| Crystal | Space group | Case | Functional | Remark | Result | observed |
|---|---|---|---|---|---|---|
| LiAg<sub>2</sub>PdBr<sub>6</sub> | P1 | - | r2SCAN+rVV10 | - | total magnetic moment per atom 0.0 μB per atom | - |
| VS<sub>2</sub> | R-3m | - | r2SCAN+rVV10 | - | volume per atom 18 A^3/atom | - |
| InI<sub>7</sub> | P-1 | - | hybrid DFT (HSE06) | - | theoretical E<sub>g</sub> 1.6 eV | - |
| C<sub>22</sub>H<sub>30</sub>CoN<sub>12</sub>O<sub>8</sub> | P-1 | - | r2SCAN+rVV10 | - | ΔE to next VB (same spin) 0.11 eV; separation of the valence-band edges of the two spin channels 0.54 eV | - |
| α-Mg<sub>3</sub>Bi<sub>2</sub> | - | structure from r2SCAN with the rVV10 vdW correction | RPA | - | bulk modulus B<sub>0</sub> 44 GPa | bulk modulus = 37 GPa (trigonal CaAl2Si2-type, 300 K, equation of state fit to powder XRD) |
| KCuNpS<sub>3</sub> | Cmcm | at T = 300 K | DFT (r2SCAN) | - | cubic anharmonic force as a percentage of the harmonic force at classical thermal displacements 22; Γ<sub>4ph</sub> as a percentage of Γ<sub>total</sub> for heat-carrying phonons 17; Wigner coherence term as a percentage of total κ<sub>L</sub> 4 | - |
| YPdPt2Ga2 | P-3m1 | - | DFT (r2SCAN) | - | heat of formation -1.0 eV/atom | - |
| ScSeBr | Pmmn | - | hybrid DFT (HSE06) | - | theoretical E<sub>g</sub> 2.4 eV | - |
| C | Fd-3m | Fe<sub>i</sub> center | DD-RSH-CAM | - | no-phonon line energy for electron trapping by the defect in charge state +1 4.02 eV; structural relaxation energy after a defect of charge +1 captures an electron 0.13 eV; average phonon energy for electron capture in charge state +1 87 meV; lower-bound Huang-Rhys factor for capture of an electron by the defect with charge +1 1.6; classical activation energy for non-radiative electron capture by a centre of charge +1 27.94 eV; PL band maximum ħω_max for radiative capture of a CBM electron in charge state +1 3.88 eV | - |
| CsRhSe<sub>2</sub> | P-3m1 | Va<sub>Cs</sub><sup>×</sup> center, 36-atom simulation cell | HSEsol | - | highest spin magnetic moment among all atomic sites 0.052 μB | - |
| CaRuSn<sub>4</sub> | I4/mcm | - | DFT (r2SCAN) | - | average interband ε₂ between 800 and 2500 nm 27 | - |
| TiMoCr4 | F-43m | - | DFT (r2SCAN) | metallic, and in good metals electrons carry most of the heat | B/G ratio 3.36; longitudinal wave velocity 6.76 km s⁻¹; sound velocity v<sub>T</sub> (shear mode) 3.12 km s⁻¹; mean acoustic wave velocity 3.52 km s⁻¹; Debye temp. 445 K; minimal lattice thermal conductivity (k<sub>min</sub>) 1.3 W/(m K) | - |
| Ra<sub>2</sub>In<sub>2</sub>O<sub>5</sub> | Ima2 | F<sub>O</sub> center, Wyckoff position 8c at (0.01, 0.75, 0.25), growth conditions giving the defect its lowest formation energy | r2SCAN with HSE06 band edges | - | ΔE<sub>f</sub>(q = +1) with the Fermi energy at the VBM -1.36 eV; ΔE<sub>f</sub>(q = 0) with the Fermi energy at the VBM 0.51 eV | - |
| Nb<sub>6</sub>FeGa<sub>2</sub> | P-62m | - | DFT (r2SCAN) | - | shear modulus G 81.5 GPa; Young's modulus (Y) 211 GPa; lateral contraction ratio ν 0.30; theoretical density 8.33 g/cm^3; modulus of hydrostatic compression 172 GPa; A<sub>U</sub> 0.14 | - |
| SiHBr3 | P63 | at 8 GPa | HSE06+D3 | - | lattice parameter along the a axis 6.621 Å; c-axis lattice parameter 5.471 Å; theoretical density 4.298 g/cm^3; mean NN distance 1.882 Å; minimum distance from Si to its nearest neighbors 1.450 Å; longest Si–X distance (X = first-shell neighbor) 1.450 Å | - |
| Ga6Al5 | C2/m | - | DFT (r2SCAN) | - | ratio of absorption cross-section to particle volume for a small sphere suspended in water at wavelengths of 400 to 700 nm 3.5 μm²/μm³; ratio of absorption cross-section to particle volume for a small sphere suspended in water at wavelengths of 700 to 1350 nm 1.1 μm²/μm³ | - |
| monoclinic HfO2 | P21/c | C on O's site next to interstitial F | DFT (r2SCAN) | the host may rearrange around C_O–F_i(-1); C_O–F_i can rearrange into a lower defect | ε(0/-1) − E<sub>v</sub> 2.80 eV; ε(-1/-3) − E<sub>v</sub> 2.88 eV | - |
| Pb(111) on YF3(111) (β-YF3 structure) | - | - | r2SCAN+rVV10 | - | interface spacing 2.50 Å | - |
| C<sub>14</sub>H<sub>12</sub>BrNO | P-1 | - | r2SCAN+rVV10 | - | theoretical E<sub>g</sub> 2.0 eV | - |
| Zn<sub>2</sub>SnO<sub>4</sub> | Cmmm | Va<sub>O</sub> center, Wyckoff site 4j, x = 0, y = 0.28, z = 0.5, optimal growth conditions for forming the defect | r2SCAN with HSE06 band edges | further charges may be stable | formation energy with the Fermi level at midgap -0.23 eV | - |
| Ti<sub>3</sub>Ni<sub>4</sub>Ge<sub>2</sub>Si<sub>2</sub> | Immm | - | DFT (r2SCAN) | - | interband part of Im ε(ω) at a photon energy of 3 eV 15; interband part of Im ε(ω) at a photon energy of 5 eV 9.7 | - |
| La2YRh2 | P4/mbm | - | DFT (r2SCAN) | - | R(450 nm) 57 %; R(550 nm) 57 %; R(633 nm) 57 %; R(650 nm) 57 % | - |
| HfAuGa | F-43m | - | r2SCAN shifted to the HSE06 gap | - | α at 589 nm (direct transitions only) 29 per μm; η<sub>max</sub> of an ideal 0.5 μm thick solar cell (direct transitions only) 17.1 % | - |
| TiNi3Al2 | P4/mmm | - | MS1 | - | density of states within about 0.2 eV of the Fermi energy 0.717 states/eV per atom | - |